First-principles data

BGSe (BaGa4Se7) (space group Pc, no. 7)
functional: DFT-LDA
unit-cell edge length a: 7.528 angstrom
b: 6.417 angstrom
c: 14.428 angstrom
interaxial angle β: 121.20 °
experiment: a = 7.625, b = 6.511, c = 14.702 Å (X-ray diffraction, on the paper's own axes)

EuRbS2 (space group R-3m, no. 166)
functional: r²SCAN+rVV10
(ρλ)_max (worst transport axis): 352 ×10⁻¹⁶ Ω m²
transport spin polarization Pt: 100 %

LiNi2P2 (space group I4/mmm, no. 139)
functional: PET-OMat-S (machine-learned potential)
frequency of the lowest Γ-point optical mode (negative values denote imaginary frequencies): 150.8 cm-1

β-Ga2O3 (space group C2/m), S on O's site next to interstitial Ga
functional: HSE06 hybrid DFT
metastable E(+/2+) - E_VBM: 3.36 eV
metastable E_CBM - E(+/2+): 0.82 eV

AgGaGeO4 (space group I-4, no. 82)
functional: r2SCAN meta-GGA
electron band mass: 0.35 m0

CuInSn (space group P4/nmm), (100) surface, 9.0 Å film
functional: r2SCAN meta-GGA
E_vac − EF: 4.29 eV

AlRe6Si5Zr6 (space group P-6, no. 174)
functional: r2SCAN meta-GGA
theoretical bandgap energy: 0.00 eV

C8H18N2O4 (space group C2/m)
functional: mTASK
remark: doubtful
electron band mass: 3.26 m0

As2Ba2CoO8 (space group P-1, no. 2)
functional: r²SCAN+U
bulk elastic modulus: 58 GPa

Co6Mn5Sb (space group Immm, no. 71)
functional: r²SCAN + SOC
spin magnetization: 1.77 T

EuSc2Se4 (space group Pnma, no. 62)
functional: r2SCAN meta-GGA
electron DOS mass mde: 0.95 m0
effective density of states in the conduction band at room temperature: 2.3e+19 cm^-3
energy distance to the next-lowest conduction band with the same spin orientation: 0.08 eV
mh* (DOS): 39 m0
valence-band effective DOS at room temperature: 6.2e+21 cm^-3
spacing between the uppermost valence band and the next one of like spin: 0.00 eV

Ce2F12Na5 (space group C2/m, no. 12)
functional: r²SCAN+U
E_form: -3.53 eV/atom

I5Rb3Tl2 (space group C2/m, no. 12), barium atom occupying a rubidium lattice site (BaRb), Wyckoff site 4i, x = 0.2, y = 0, z = 0.8
functional: r²SCAN+rVV10 with HSE06 band edges
remark: further charges may be stable
E(0/+) - E_VBM: 3.14 eV
E_CBM - E(0/+): 0.66 eV

GdILi2O6 (space group R-3, no. 148)
functional: r2SCAN meta-GGA
modulus of rigidity: 63.1 GPa
modulus of elasticity in tension: 159 GPa
Poisson's ratio: 0.26
D_calc: 5.54 g/cc
bulk modulus of elasticity: 112 GPa
universal anisotropic index: 0.93

MnPtSi (space group Pnma, no. 62)
functional: r2SCAN meta-GGA
3d orbital population per Mn atom (occupied states): 5.6
barycentre of the filled part of the Mn 3d band referenced to the Fermi energy: -3.07 eV
5d orbital population per Pt atom (occupied states): 9.0
barycentre of the filled part of the Pt 5d band referenced to the Fermi energy: -4.82 eV
3p orbital population per Si atom (occupied states): 3.2
barycentre of the filled part of the Si 3p band referenced to the Fermi energy: -4.74 eV

Ag2Cl6LiSb (space group R3, no. 146)
functional: WC
E_form: -1.04 eV/atom

Ca3CuRh (space group P21/m, no. 11), (100) in-plane biaxial strain of +0.8%
functional: r2SCAN meta-GGA
elastic strain energy: 0.601 meV/atom
average in-plane normal stress (+ tensile, − compressive): 0.555 GPa

CdF6GaRb (space group Imma, no. 74)
functional: r2SCAN meta-GGA
volume: 15.5 Å³/atom

KAm2NbO6 (space group C2/m)
functional: r2SCAN meta-GGA
net spin moment: 0.00 Bohr magnetons per atom

BeI4K2 (space group P21/m, no. 11)
functional: r²SCAN+rVV10
remark: has imaginary modes; without LO-TO splitting
highest-frequency Γ mode without LO–TO splitting: 426 cm-1

CaI8Li6 (space group Fm-3m, no. 225)
functional: r²SCAN+rVV10
E_hull: 8 meV/atom
crystal binding energy relative to isolated atoms: 3.03 eV/atom
D_calc: 4.16 g/cc
SOC-corrected formation energy: -1.439 eV/atom

ClLa2Tc2 (space group P63/mmc, no. 194)
functional: r²SCAN+rVV10
plasma frequency: 2.00 eV
rms electron group velocity at EF: 3.07 ×10⁵ m/s
ρ0λ product: 39.4 ×10⁻¹⁶ Ω m²
smallest principal plasma frequency: 0.50 eV
maximum plasma frequency: 2.42 eV
resistivity scaling figure of merit ρλ for the best axis: 27.2 ×10⁻¹⁶ Ω m²

matlockite-type lead bromide fluoride
functional: r2SCAN meta-GGA
frequency of the highest phonon mode: 342 cm-1
frequency of the highest longitudinal optical (LO) mode at the Γ point: 341 cm-1
phonon band center: 119 cm-1
Debye temp. (from avg. phonon frequency): 227 K
largest phonon band gap: 29 cm-1
vibrational energy at 0 K: 22.0 meV/atom

Ga2IrO6 (space group Pnnm, no. 58)
functional: HSE06 hybrid DFT
magnitude of the largest Ir magnetic moment within atomic spheres: 0.35 Bohr magnetons
magnitude of the largest O magnetic moment within atomic spheres: 0.15 Bohr magnetons

Ge2Mn2Th (space group I4/mmm, no. 139)
functional: r2SCAN meta-GGA
√⟨u²⟩ per Cartesian component for Th at 0 K: 0.029 angstrom
√⟨u²⟩ per Cartesian component for Mn at 0 K: 0.044 angstrom
√⟨u²⟩ per Cartesian component for Ge at 0 K: 0.040 angstrom

ReSSe (space group I-4m2, no. 119), neutral rhenium vacancy (VRe), 24-atom supercell
functional: r2SCAN meta-GGA
theoretical energy of the lowest unoccupied state relative to the highest occupied state: 0.000 eV

AgCu2O6Te (space group C2/c, no. 15)
functional: r²SCAN+U
E_form: -0.74 eV/atom

Ag4AuLa5 (space group P4/mmm, no. 123)
functional: r2SCAN meta-GGA
remark: metallic, and in good metals electrons carry most of the heat
Pugh's ratio B/G: 3.12
longitudinal wave velocity: 3.22 km/s
transverse sound velocity: 1.53 km/s
average sound velocity: 1.72 km/s
characteristic Debye temperature Θ: 169 K
minimum phonon thermal conductivity: 0.38 W/m·K

CrNi10W (space group Cm, no. 8)
functional: mBEEF
density of states N(E) averaged over approximately EF ± 0.4 eV: 1.005 states/eV per atom
near-EF spin polarization: -29.17 %
largest single-site spin moment (m_max): 2.195 Bohr magnetons

C4CaNi3O12 (space group R32, no. 155), evaluated at temperature T = 600 K
functional: r²SCAN+U
lattice thermal conductivity: 1.8 W/m·K
isotopically pure lattice thermal conductivity: 1.8 W/m·K
κL at 100 nm grain size: 1.7 W/m·K
lattice contribution to the thermal diffusivity: 0.51 mm²/s
isochoric volumetric heat capacity: 3.42 MJ/(m³ K)

zirconium(IV) selenide (ZrSe2) (space group R-3m, no. 166)
functional: GFN1-xTB (tight binding)
remark: doubtful: it relaxed to a cell whose proportions differ from the given one's by over 8%
frequency of the lowest Γ-point optical mode (negative values denote imaginary frequencies): 19.75 cm-1

Al3O7SrY (space group Cmm2, no. 35)
functional: r²SCAN+U, at the ground state's structure
estimated depth of the Ce³⁺ 5d level below the conduction band edge: 0.64 eV